Calculated properties

Ti6Al2C (space group Fm-3m) / PBEsol / lowest zone-centre optic mode frequency (negative when imaginary) 113.6 1/cm
Pd(NO3)2·2H2O (space group P2_1/c) / r2SCAN+rVV10 / electron effective mass along the b axis 2.2 m₀ / electron effective mass m_e* along the a direction 3.9 m₀
KNaCdSnS4 (space group I-4), [100]–[001] shear strain: +2.25% / r2SCAN / calculated lowest direct bandgap 2.487 eV
TiW2Co (space group Fm-3m), (110) surface / PBEsol / γ_surf 2.6 J/m2
Cs2Cd3Te4 (space group Ibam), (001) surface / r2SCAN / γ_surf 0.2 J/m2
Cu3Sn (space group P63/mmc), Pt substituting for Sn, 1 in 6 / rMS-RPBEl / DOS within ~0.4 eV of E_F 0.310 states/eV per atom
Zr7In3N2 (space group Cmmm), dilute Sn dopant / PBEsol / solution energy of Sn on the In site -0.86 eV / In-site substitutional solution enthalpy of Sn at solute saturation 0.42 eV / relaxation volume of Sn on the In site 0.3 Å³
Ga0.867Ru0.133Sb (space group F-43m), statistically disordered mixed crystal / r2SCAN+rVV10 / enthalpy of mixing 33.0 meV/atom / Ω (regular solution model) 0.570 eV per shared site / crystallographic density D_x 5.80 g cm⁻³ / excess volume relative to Vegard's law 0.3 %
ordered LiTa0.75Nb0.25O3 (space group R3) / GW (G0W0@r2SCAN) / quasiparticle weight at the valence band maximum 0.76 / spectral weight of the quasiparticle peak at the CBM 0.80 / calculated electronic band gap E_g with SOC included 5.55 eV; vs observed: LiTa0.75Nb0.25O3 (alloy, R3c): band gap = 4.18 eV (diffuse reflectance)
Ni8Pt (space group P-3m1) / r2SCAN / net magnetic moment μ 0.7 Bohr magnetons per atom
C12H19NO3 (space group P1) / r2SCAN+rVV10 / bulk modulus B_0 11 GPa
C-type Sc2O3, Mg atom occupying a Sc lattice site, 24d: 0.29, 0, 0.25 / r2SCAN with HSE06 band edges / E(0/1−) - E_VBM 1.06 eV / E_CBM - E(0/1−) 4.63 eV
KAsO3 (space group P-1) / r2SCAN / distance to the convex hull 0.0 meV/atom / crystal binding energy relative to isolated atoms 4.12 eV/atom / crystallographic density D_x 3.06 g cm⁻³
Zr2NiPt9 (space group P4/mmm) / r2SCAN / principal EFG component V_zz at the Zr site -0.69 ×10²¹ V/m² / Zr-site field-gradient asymmetry parameter 0.11 / Zr quadrupolar coupling constant C_Q (absolute value) 2.96 MHz / max. NQR freq. (Zr) 0.885 MHz
TiFe3 (space group Fm-3m) / r2SCAN / magnetization 1.27 T / spin polarisation P(E_F) -50 %
Al (111)/PaIr3 (111) / r2SCAN+rVV10 / W_sep 4.13 J/m2 / shortest interatomic distance across the interface 2.53 Å / junction contact potential -0.269 eV